Computed values

Calculations on NiAl3 (space group C2/m) (-1% uniaxial strain along [100]) with r2SCAN meta-GGA yield a near-Fermi-level density of states (DOS, window half-width ≈ 0.2 eV) of 0.453 states/eV per atom, a ⟨v_F⟩ of 6.581 10⁵ m/s, an energy relative to the unstrained structure of 0.338 meV/atom and a σ (uniaxial, tension positive) of -0.583 GPa.

With GGA-PBEsol, we obtain for monoclinic CdSnAs₂ (cadmium tin diarsenide) (space group Cm, no. 8) (remark: doubtful: it relaxed to a cell whose proportions differ from the given one's by over 8%) a near-Fermi-level density of states (DOS, window half-width ≈ 0.2 eV) of 0.186 states/eV per atom and a ⟨v_F⟩ of 3.809 10⁵ m/s.

Calculations on the (10-10) surface of RhNi2Te6 (space group P-31m) (5.8 Å film) with r2SCAN+rVV10 yield a near-Fermi-level density of states (DOS, window half-width ≈ 0.2 eV) of 0.840 states/eV per atom.

With HSE06 hybrid DFT, we obtain for orthorhombic Nb₅Pb (space group Cmmm, no. 65) a near-Fermi-level density of states (DOS, window half-width ≈ 0.2 eV) of 0.613 states/eV per atom.

With OFR2, we obtain for La2NiZn (space group Amm2) (at 1.5 GPa) a near-Fermi-level density of states (DOS, window half-width ≈ 0.2 eV) of 0.992 states/eV per atom and a ⟨v_F⟩ of 2.414 10⁵ m/s.

With WC, we obtain for orthorhombic Sc₃Ru₂Cu (space group Cmmm, no. 65) a near-Fermi-level density of states (DOS, window half-width ≈ 0.2 eV) of 0.448 states/eV per atom.

Calculations on Zr2S3Se (space group Fmm2) (at 12 GPa) with DFT-LDA yield a near-Fermi-level density of states (DOS, window half-width ≈ 0.2 eV) of 0.431 states/eV per atom.

Calculations on tetragonal AlNb₂Ru₃ (space group P4/mmm, no. 123) with GGA-PBEsol yield a near-Fermi-level density of states (DOS, window half-width ≈ 0.2 eV) of 0.834 states/eV per atom, a Voigt–Reuss–Hill shear modulus of 85.15 GPa, a Hill-averaged Young's modulus of 228.8 GPa, a second-order elastic constant C11 of 322.2 GPa, a second-order elastic constant C12 of 206.6 GPa and a second-order elastic constant C13 of 192.2 GPa.

Calculations on L12 Mn3Ge (space group Pm-3m) (+2% biaxial strain in the (001) plane) with GGA-PBEsol yield a near-Fermi-level density of states (DOS, window half-width ≈ 0.2 eV) of 1.102 states/eV per atom, a ⟨v_F⟩ of 1.935 10⁵ m/s, a spin polarization near E_F of 55.08 %, a maximum atom-resolved spin moment of 1.709 Bohr magnetons, an energy relative to the unstrained structure of 2.646 meV/atom and a mean in-plane stress σ_∥ (positive = tensile) of 1.671 GPa. Experimentally, unstrained Mn3Ge (Pm-3m) has an ordered moment of 0.87 μB (powder, for Mn, saturation magnetisation per Mn).

Calculations on rhombohedral Hf₂TiSe₆ (space group R3̄, no. 148) (-3% biaxial strain in the (0001) plane) with r2SCAN+D3(BJ) yield a near-Fermi-level density of states (DOS, window half-width ≈ 0.2 eV) of 0.091 states/eV per atom, an energy relative to the unstrained structure of 20.98 meV/atom and a mean in-plane stress σ_∥ (positive = tensile) of -4.743 GPa.

Calculations on tetragonal ordered Sn₀.₅Si₀.₅P (space group I4̄2d, no. 122) (on the lattice of ZnSiP2) with TASK yield a near-Fermi-level density of states (DOS, window half-width ≈ 0.2 eV) of 0.459 states/eV per atom.

Calculations on orthorhombic Y₄PtTe₃ (space group Cmmm, no. 65) with r2SCAN meta-GGA yield a near-Fermi-level density of states (DOS, window half-width ≈ 0.2 eV) of 0.574 states/eV per atom.

With rVV10, we obtain for trigonal ordered Hf₀.₅Ti₀.₅SeTe (space group P3̄m1, no. 164) a near-Fermi-level density of states (DOS, window half-width ≈ 0.2 eV) of 0.518 states/eV per atom, a Voigt–Reuss–Hill shear modulus of 21.38 GPa, a Hill-averaged Young's modulus of 53.10 GPa, a second-order elastic constant C11 of 82.81 GPa, a second-order elastic constant C12 of 17.70 GPa and a second-order elastic constant C13 of 17.13 GPa.

With r2SCAN+SOC, we obtain for LaRu2Zn3 (space group P6/mmm) a near-Fermi-level density of states (DOS, window half-width ≈ 0.2 eV) of 0.747 states/eV per atom.

With GGA-PBEsol, we obtain for NbMnNi2 (space group I4/mmm) (on the lattice of MoMnNi2) a near-Fermi-level density of states (DOS, window half-width ≈ 0.2 eV) of 0.690 states/eV per atom, a ⟨v_F⟩ of 3.335 10⁵ m/s, a spin polarization near E_F of -12.90 %, a Voigt–Reuss–Hill shear modulus of 108.3 GPa, a Hill-averaged Young's modulus of 285.4 GPa and a second-order elastic constant C11 of 330.8 GPa.

With r2SCAN meta-GGA, we obtain for the (010) surface of TaMo (space group C2/m) (9.0 Å film) a near-Fermi-level density of states (DOS, window half-width ≈ 0.2 eV) of 0.814 states/eV per atom.

Calculations on TiP-type HfAs (+3% biaxial strain in the (0001) plane) with DFT-LDA yield a near-Fermi-level density of states (DOS, window half-width ≈ 0.2 eV) of 0.311 states/eV per atom, an energy relative to the unstrained structure of 18.64 meV/atom and a mean in-plane stress σ_∥ (positive = tensile) of 5.309 GPa.

Calculations on LiAg2Si (space group Fm-3m) with WC yield a near-Fermi-level density of states (DOS, window half-width ≈ 0.2 eV) of 0.243 states/eV per atom and a ⟨v_F⟩ of 10.90 10⁵ m/s.

Calculations on CmPt2 (space group Fd-3m) (+1% uniaxial strain along [111], other dimensions held) with HSE06 hybrid DFT yield a near-Fermi-level density of states (DOS, window half-width ≈ 0.2 eV) of 0.317 states/eV per atom, a spin polarization near E_F of 27.57 % and a maximum atom-resolved spin moment of 6.938 Bohr magnetons.

Calculations on Sr2RhZn (space group R3m) with r2SCAN meta-GGA yield a near-Fermi-level density of states (DOS, window half-width ≈ 0.2 eV) of 0.706 states/eV per atom and a ⟨v_F⟩ of 4.423 10⁵ m/s.

With r2SCAN+SOC, we obtain for the (11-20) surface of Ta4CN3 (space group P-6m2) (5.9 Å film) (remark: doubtful) a near-Fermi-level density of states (DOS, window half-width ≈ 0.2 eV) of 0.503 states/eV per atom.

With WC, we obtain for trigonal VTaNbN₃ (space group P3m1, no. 156) a near-Fermi-level density of states (DOS, window half-width ≈ 0.2 eV) of 0.595 states/eV per atom.

Calculations on rhombohedral WRu (space group R3, no. 146) (on the lattice of WMo) with LAK yield a near-Fermi-level density of states (DOS, window half-width ≈ 0.2 eV) of 0.878 states/eV per atom.

Calculations on cubic ZrPdAuIn (space group F4̄3m, no. 216) with optB88-vdW yield a near-Fermi-level density of states (DOS, window half-width ≈ 0.2 eV) of 0.452 states/eV per atom, a ⟨v_F⟩ of 5.776 10⁵ m/s, a Voigt–Reuss–Hill shear modulus of 30.87 GPa, a Hill-averaged Young's modulus of 86.20 GPa, a second-order elastic constant C11 of 152.2 GPa and a second-order elastic constant C12 of 131.3 GPa.

Calculations on Ti2VAg (space group P42/mmc) with HSE06 hybrid DFT yield a near-Fermi-level density of states (DOS, window half-width ≈ 0.2 eV) of 0.630 states/eV per atom.

Calculations on rhombohedral W₃VCrN₅ (space group R3m, no. 160) with HSE06 hybrid DFT (remark: not the ground state) yield a near-Fermi-level density of states (DOS, window half-width ≈ 0.2 eV) of 0.284 states/eV per atom, a spin polarization near E_F of 11.95 % and a maximum atom-resolved spin moment of 2.613 Bohr magnetons.

With WC, we obtain for orthorhombic ordered NbPd₂In₀.₅Ga₀.₅ (space group Pmmm, no. 47) a near-Fermi-level density of states (DOS, window half-width ≈ 0.2 eV) of 0.656 states/eV per atom.

Calculations on orthorhombic Ag₃SF₂ (space group Immm, no. 71) with GGA-PBEsol yield a near-Fermi-level density of states (DOS, window half-width ≈ 0.2 eV) of 0.280 states/eV per atom.

Calculations on Pt8SnGe (space group C2/m) with GGA-PBEsol yield a near-Fermi-level density of states (DOS, window half-width ≈ 0.2 eV) of 0.530 states/eV per atom, a Voigt–Reuss–Hill shear modulus of 57.01 GPa, a Hill-averaged Young's modulus of 156.7 GPa, a Hill-averaged Poisson ratio of 0.375, a speed of sound (longitudinal, polycrystalline) of 4.052 km/s and an aggregate shear-wave velocity V_S of 1.813 km/s.

Calculations on orthorhombic ZrTi₂MoZn₂ (space group Cmmm, no. 65) with r2SCAN+SOC yield a near-Fermi-level density of states (DOS, window half-width ≈ 0.2 eV) of 0.851 states/eV per atom.

Calculations on NiCuAg3 (space group Cm) (at 16 GPa) with r2SCAN+rVV10 yield a near-Fermi-level density of states (DOS, window half-width ≈ 0.2 eV) of 0.368 states/eV per atom.

With HSE06 hybrid DFT, we obtain for orthorhombic CaLa₂AgAl₃Ge₂ (space group Amm2, no. 38) a near-Fermi-level density of states (DOS, window half-width ≈ 0.2 eV) of 0.359 states/eV per atom.